First-principles data

Calculations on NiPd3InSb [P3m1] with r2SCAN yield a ρ of 10.47 g/cm³, an average nearest-neighbor distance of 2.657 angstrom, an a of 4.508 angstrom, a unit cell dimension c of 5.537 angstrom and an average nearest-neighbor distance at the 11-coordinate Sb site of 2.822 angstrom.
Calculations on CsYS2 [R-3m] (on the lattice of CsLaS2) with WC yield a calculated VBM–CBM gap of 2.31 eV.
Calculations on monoclinic RbCu₂I₂Br [P2₁/m] with r2SCAN+rVV10 yield a n(Rb 4p) per atom summed over filled states of 6.0, a mean energy of the filled rubidium 4p states measured from the valence band edge of -11.08 eV, a n(Cu 3d) per atom summed over filled states of 9.9, a mean energy of the filled copper 3d states measured from the valence band edge of -1.46 eV, a n(I 5p) per atom summed over filled states of 5.5 and a mean energy of the filled iodine 5p states measured from the valence band edge of -3.07 eV.
With HSE06, we obtain for Cd3IrAu2 [P4/mmm] (on the lattice of Mg3IrAu2) a density of electronic states g(E) within roughly 0.2 eV on either side of the Fermi level of 0.215 states/eV per atom.
Calculations on amorphous Sb36Ge24Te26S14 with r2SCAN+rVV10 (remark: a learned potential made the glass) yield a mass density of 5.41 g/cm³.
Calculations on cubic intermetallic Y₂ZnAl [Fm3̄m] with r2SCAN yield a CIELAB lightness L* of 79, a color coordinate a* of 0.00, a CIELAB b* of 1 and a CIELAB chroma C* of 1.
Calculations on orthorhombic calcium zirconium oxide Ca₂ZrO₄ [Pbca] with a hybrid's calculation of manganese's light (HSE06 ΔSCF on r2SCAN+U's structure, scaled to measurement) yield a photon energy of Mn(II) emission of 2.058 eV.
With AMSET without the carriers' screening of phonons (r2SCAN's bands fitted to HSE06's, with spin-orbit coupling), we obtain for rhombohedral lithium tin selenide Li₂Sn₂Se₃ [R3̄m] (temperature: 600, bands: hse06, carriers: electrons, doping: 19) an electron mobility at 600 K (AMSET) of 36 cm2/V·s, a μe (AMSET, 600 K, second-best axis) of 46 cm2/V·s, a fraction of electron scattering due to polar phonons in the pure crystal at 600 K of 98 %, an intrinsic electron–polar-phonon scattering rate at 600 K of 182.9 per ps, a μn from AMSET at 600 K and 10¹⁹ electrons/cm³ of 32 cm2/V·s and an electrical conductivity σ calculated with AMSET for 10¹⁹ cm⁻³ electron doping at 600 K of 51 S/cm.
Calculations on anatase HfO2 [I41/amd] with r2SCAN shifted to the HSE06 gap yield a real part of the refractive index at 589 nm with the electric field perpendicular to c of 1.95 and a refractive index along the c axis at 589 nm of 1.94. When HfO2 (phase not stated) is measured, the refractive index is 1.95 (infrared).
Calculations on promethium replacing tellurium (PmTe) in monoclinic Hf₂TeS₆ [C2/m] with r2SCAN+rVV10 with HSE06 band edges (remark: further charges may be stable; 4f levels left out) yield an ε(1+/1−) − Ev of 0.27 eV and an Ec − ε(1+/1−) of 1.49 eV.
With r2SCAN, we obtain for CaPtAuAl2 [P4/nmm] a Fermi-level density of states g(EF) in the presence of SOC of 0.49 per eV per atom.
Calculations on monoclinic rhodium aluminum bromide RhAlBr₆ [C2] with HSE06+D3 yield a calculated Eg^dir of 3.124 eV.
With r2SCAN with HSE06 band edges, we obtain for a sulfur antisite on the boron site (SB) in rhombohedral sodium metathioborate [R3̄c] an ε(0/1−) − Ev of 1.58 eV and an Ec − ε(0/1−) of 1.91 eV.
With r2SCAN, we obtain for orthorhombic Gd₂OSe₂ [Pnma] a Weiss constant θ of -24 K.
Calculations on tetragonal calcium nickel platinum arsenide Ca₂NiPt₃As₄ [P4̄m2] with r2SCAN yield a Fermi-level density of states g(EF) in the presence of SOC of 0.52 per eV per atom.
Calculations on hexagonal titanium copper aluminum nitride Ti₄CuAlN₂ [P6̄m2] with r2SCAN yield a n(N 2p) per atom summed over filled states of 4.1 and an occupied N 2p band center relative to the Fermi level of -5.49 eV.
With r2SCAN, we obtain for trigonal sodium lithium ruthenium chloride NaLiRuCl₆ [P3̄1c] a principal EFG component Vzz at the Na site of -0.24 ×10²¹ V/m², an EFG asymmetry parameter η at the Na site of 0.52, a modulus of the sodium nuclear quadrupole coupling e²Qq/h of 0.615 MHz, a max. NQR freq. (Na) of 0.321 MHz, a principal EFG component Vzz at the Li site of 0.016 ×10²¹ V/m² and an EFG asymmetry parameter η at the Li site of 0.09.
With PBEsol, we obtain for Mg4Hf4Cu3AgAu4 [P-43m] a heat of formation of -0.38 eV/atom.
With r2SCAN, we obtain for rhombohedral potassium silver indium chloride KAg₂InCl₆ [R3] a r²SCAN energy gap without spin-orbit interaction of 2.27 eV.
Calculations on cubic thulium oxide with HSE06 yield a volume of 14.0 A^3/atom. In the lab, it shows a volume of 14.43 Å³/atom (diffraction).
Calculations on orthorhombic lanthanum zinc oxide La₅Zn₂O₂ [Ima2] with r2SCAN+rVV10 yield an orbital-resolved DOS at EF for La 5d (eV⁻¹ per La atom) of 0.70, an orbital-resolved DOS at EF for La 4f (eV⁻¹ per La atom) of 0.081, an orbital-resolved DOS at EF for Zn 3d (eV⁻¹ per Zn atom) of 0.010 and an orbital-resolved DOS at EF for O 2p (eV⁻¹ per O atom) of 0.024.
Calculations on monoclinic yttrium copper germanide YCuGe₂ [P2₁/m] with r2SCAN yield a C_abs/V of a small sphere in water (400–700 nm) of 12 μm²/μm³ and a C_abs/V of a small sphere in water (700–1350 nm) of 3.9 μm²/μm³.
Calculations on calcium replacing gallium next to calcium replacing gallium (CaGa–CaGa) in wurtzite gallium nitride with HSE06 yield an ε(1−/2−) − Ev of 1.25 eV and an Ec − ε(1−/2−) of 1.95 eV.
Calculations on hexagonal lutetium nickel boride LuNi₄B [P6/mmm] with r2SCAN yield a n(Lu 5d) per atom summed over filled states of 2.3, an occupied Lu 5d band center relative to the Fermi level of -3.16 eV, a n(Lu 4f) per atom summed over filled states of 14, an occupied Lu 4f band center relative to the Fermi level of -4.60 eV, a n(Ni 3d) per atom summed over filled states of 8.8 and an occupied Ni 3d band center relative to the Fermi level of -2.20 eV.
Calculations on cubic Ca₆TaSO₇ [F4̄3m] with PBEsol yield a density of electronic states g(E) within roughly 0.4 eV on either side of the Fermi level of 0.278 states/eV per atom, a polycrystalline shear modulus in the Voigt-Reuss-Hill approximation of 60.52 GPa, an E_Hill of 149.2 GPa, an elastic constant C11 of 187.6 GPa, an elastic constant C12 of 45.81 GPa and an elastic constant C44 of 54.43 GPa.
With r2SCAN, we obtain for orthorhombic iridium monosilicide a reflectance at 450 nm of 43 %, a reflectance at 550 nm of 37 %, a reflectance at 633 nm of 36 % and a reflectance at 650 nm of 35 %.
Calculations on MgHgSi2P4 [I-4] with r2SCAN yield a square root of the per-axis mean-square displacement (MSD) of Mg at 298 K of 0.107 angstrom, a square root of the per-axis mean-square displacement (MSD) of Hg at 298 K of 0.121 angstrom, a square root of the per-axis mean-square displacement (MSD) of Si at 298 K of 0.082 angstrom and a square root of the per-axis mean-square displacement (MSD) of P at 298 K of 0.088 angstrom.
Calculations on tetragonal intermetallic MgNbRh₂ [I4/mmm] with r2SCAN yield a K0 of 192 GPa.
Calculations on 2-manganese tetraphosphide with r2SCAN+rVV10 yield a volume of 14.4 A^3/atom. In experiments on MnP4 (P-1), the volume is 14.61 Å³/atom (diffraction).
Calculations on F on Te's site in BiSiTe3 [P-31m] with HSE06 (remark: further charges may be stable) yield an ε(1+/0) − Ev of 0.79 eV and an Ec − ε(1+/0) of 0.38 eV.
Calculations on monoclinic rubidium iron oxide Rb₈Fe₂O₇ [P2₁/c] with HSE06 yield a high-frequency relative permittivity of 2.97, a refractive index of 1.72, a Δn of 0.014, a sub-bandgap reflectance of 0.070 and an electronic dipole polarizability of 34.7 Å³ per formula unit.
With r2SCAN, we obtain for tetragonal actinium palladium silicide AcPdSi₃ [I4mm] an unscreened free-electron (Drude) plasma energy of 5.00 eV, a smallest principal Drude plasma energy ħω_p of 2.72 eV, a lowest bulk plasmon energy of 15.14 eV, a solar-weighted absorptance of an optically thick sample of 43 %, a luminous transmittance of a 10 nm thick film of 19 % and a bandwidth of hyperbolic dispersion of 0.00 eV.